DFT results

When double perovskite NbNdBa2O6 is calculated with DFT-PBE (remark: 4f moments left out), the magnetic moment per atom is 0.0 Bohr magnetons per atom. When MgCdSe2 [P3m1] is calculated with PET-OMAD-S (machine-learned potential), the c44 is 11.03 GPa, the ν_VRH is 0.378, the polycrystalline longitudinal sound velocity is 3.775 km/s, the transverse wave speed c_T in a polycrystalline solid is 1.673 km/s and the Debye temperature derived from elastic moduli is 187.0 K. When ceria (CeO2) [Fm-3m] (-1% uniaxial strain along [111]) is calculated with WC, the theoretical min. direct gap is 2.065 eV. Experiment gives unstrained CeO2 (cubic fluorite, Fm-3m) a smallest direct gap of 3.27 eV (powder, UV-vis absorption). When Ge2SiH [P1, triclinic] is calculated with r²SCAN+rVV10, the maximum eigenvalue of the hole effective-mass tensor is 33.37 m₀, the vertical energy spacing from the valence band edge to the next band below is 0.00 eV, the minimum interband spacing to the next-higher band over near-edge electron states is 0.08 eV, the smallest separation ΔE_min to the next band for near-edge hole states is 0.00 eV, the absolute CBM offset between spin channels is 0.00 eV and the energy separation between the VBM and the opposite-spin valence band edge is 0.00 eV. When CoBaGe2O6 [I4/m, tetragonal] is calculated with r²SCAN+U, the E_form is -2.1 eV/atom. When Pt3Mg4 [P4/mmm, tetragonal] is calculated with DFT-r2SCAN, the mass density is 9.31 g/cc, the signed distance to the hull of all other phases (positive above) is 52 meV atom⁻¹, the crystal binding energy relative to isolated atoms is 4.20 eV/atom and the DOS(E_F) is 0.30 per eV per atom. When SnInAu [P3m1, trigonal] is calculated with DFT-PBEsol (remark: doubtful: it includes the strain energy of another functional's geometry), the E_form is -0.1 eV/atom. When Pd3Hg2S2 [R-3m] is calculated with phonons alone in PBEsol, at 300 K, the electronic mean free path ℓ at T = 300 K is 8.3 nm. When Zr3O5Se [Pmmn, orthorhombic] is calculated with r²SCAN+rVV10, the mass density is 6.14 g/cc, the signed distance to the hull of all other phases (positive above) is 34 meV atom⁻¹ and the crystal binding energy relative to isolated atoms is 7.27 eV/atom. We ran DFT-PBEsol on Pb3SnS4 [Cmmm, orthorhombic] (at a pressure of 6 GPa) (remark: without LO-TO splitting) and found that its highest Γ-point phonon frequency is 267 cm-1. When CaTlP3O9 [P-6c2, hexagonal] is calculated with DFT-r2SCAN, the r2SCAN-calculated ε_inf is 2.60. We ran DFT-r2SCAN on RbCsO [F-43m, cubic] and found that its magnetic moment per atom is 0.0 Bohr magnetons per atom. When PdLi2I6 [P-31m, trigonal] is calculated with r²SCAN+rVV10, the magnetic moment per atom is 0.0 Bohr magnetons per atom. We ran DFT-r2SCAN on Fe4U3Ge4 [Immm, orthorhombic] and found that its maximum on-site magnetic moment is 2.69 Bohr magnetons, its saturation magnetic polarisation J_s is 0.14 T and its spin polarization ratio at the Fermi energy (absolute value) is 57 %. When NiBeF5 [P1, triclinic] is calculated with r²SCAN+U, the maximum on-site magnetic moment is 1.65 Bohr magnetons, the saturation magnetic polarisation J_s is 0.15 T and the energy change from FM to the most stable non-FM ordering is 5 meV per magnetic atom. We ran DFT-HSE06 on BaSnP2O8 [R-3, rhombohedral] and found that its theoretical energy band gap is 5.9 eV. As measured, BaSnP2O8 (C2/m) has an optical gap of 3.65 eV (UV absorption edge, UV-Vis absorption). We ran DFT-HSE06 on CsSnVO4 [P3m1] and found that its theoretical minimum vertical gap between the valence and conduction bands is 4.13 eV. When NaLi3I4 [Pm-3m] is calculated with rSCAN, the arithmetic mean of the Voigt and Reuss shear moduli is 12.38 GPa, the Young's modulus E in the Hill approximation is 30.62 GPa, the highest phonon frequency at q = 0 for the cell used in the calculation is 171.3 cm-1, the ΔE_mix vs. Fm-3m NaI and Fm-3m LiI is 15.64 meV atom⁻¹, the ν_VRH is 0.237 and the polycrystalline longitudinal sound velocity is 3.028 km/s. We ran DFT-r2SCAN on Tc2N [P63/mmc, hexagonal] and found that its mass density is 10.44 g/cc, its signed distance to the hull of all other phases (positive above) is -27 meV atom⁻¹, its crystal binding energy relative to isolated atoms is 5.98 eV/atom and its DOS(E_F) is 0.46 per eV per atom. When NaF2 [P-1, triclinic] is calculated with r²SCAN+rVV10, the Young's modulus E is 34 GPa. When K4Sb2S7 [Fmm2, orthorhombic] is calculated with r²SCAN+rVV10, the magnetic moment per atom is 0.0 Bohr magnetons per atom. We ran DFT-HSE06 on Aurivillius-phase SrBi2Ta2O9 [Cmc21] and found that its theoretical minimum vertical gap between the valence and conduction bands is 3.76 eV. Measurements on it find a band gap of 3.94 eV (photoconductivity). When K4H3F [Pm-3m, cubic] is calculated with DFT-PBEsol, the mean clamped-ion dielectric constant is 2.621, the polarization-averaged long-wavelength refractive index is 1.619 and the n_e − n_o is 0.000. We ran r²SCAN+D4 on Nb2TeSeBr6 [P2, monoclinic] and found that its mass density is 4.85 g/cc and its signed distance to the hull of all other phases (positive above) is 9 meV atom⁻¹.